Computed values

crystal  symmetry  system  method  remark  result  experimental value
ErGa  Cmcm  -  r2SCAN+rVV10  -  formation energy from the elements -0.8 eV per atom  -
Al2CaMg2  I4/mmm  -  DFT-r2SCAN  -  mean atomic volume 24 Å3/atom  -
As2CaGa2  R-3m  -  HSE06 + spin-orbit coupling  -  Seebeck coefficient at zero doping and T = 600 K 50 uV/K; Seebeck coefficient at zero doping and T = 900 K 11 uV/K  -
PrCr4Al8  I4/mmm  -  DFT-r2SCAN  4f moments left out  fractional change in magnetic moment per fractional change in volume 0.90; incompressibility K 94.2 GPa  -
CdHg4Se2Te3  Imm2  +1% (010) biaxial strain  Stillinger-Weber (force field)  -  lowest ω_opt(Γ) (< 0 if imaginary) 32.11 cm^-1  -
B2Fe2La  I4/mmm  -  r2SCAN + spin-orbit coupling  -  magnetic anisotropy constant K 1.31 MJ/m³; E_MCA 0.28 meV per magnetic atom  -
Sr3RhSn3  C2/m  -  DFT-r2SCAN  -  K0 44 GPa  -
Ca3AuO  Pm-3m  -  DFT-r2SCAN  -  electron occupation of the 5d subshell per gold atom 9.8; occupied Au 5d band centre relative to EF -4.44 eV; electron occupation of the 2p subshell per oxygen atom 5.5; occupied O 2p band centre relative to EF -5.05 eV  -
Al3N2P  P3m1  -  DFT-r2SCAN  -  mean density of states in a window of roughly ±0.4 eV centred on EF 0.035 states/eV per atom  -
Cr2RhN  P-6m2  -  DFT-r2SCAN  -  ⟨q_Bader⟩(Cr) 1.12 e; ⟨q_Bader⟩(Rh) -0.74 e; ⟨q_Bader⟩(N) -1.49 e  -
FK  P6_3/mmc  temperature: 600, phases: crystal  DFT-r2SCAN  -  AIMD crystal volume at 600 K 19.97 Å3/atom  -
W2TiMoTe8  P3m1  Cr substituting for W (site 1 of 2), 1 in 6  DFT-HSE06  -  mean density of states in a window of roughly ±0.4 eV centred on EF 0.106 states/eV per atom; net spin magnetisation per cell 0.063 μB; largest local spin magnetic moment μ_spin 3.035 μB  -
FeGaIr2  Fm-3m  -  DFT-r2SCAN  -  mass density 15.5 g/cc  -
Fe3Ta2Y  P4/mmm  -  r2SCAN + spin-orbit coupling  -  spin-only saturation magnetization μ₀M_s 0.14 T  -
GaS  Cmcm  -  SevenNet-l3i5+D3(BJ) (machine-learned potential)  -  mean atomic volume 21 Å3/atom  GaS (P63/mmc): volume = 21.57 Å³/atom (diffraction)
H8O8SnSr2  P2_1/c  -  DFT-r2SCAN  -  electron occupation of the 5s subshell per tin atom 0.7; DOS-weighted average of E − E_VBM over occupied Sn 5s states -6.41 eV; electron occupation of the 5p subshell per tin atom 1.0; DOS-weighted average of E − E_VBM over occupied Sn 5p states -3.80 eV; electron occupation of the 2p subshell per oxygen atom 5.1; DOS-weighted average of E − E_VBM over occupied O 2p states -1.98 eV  -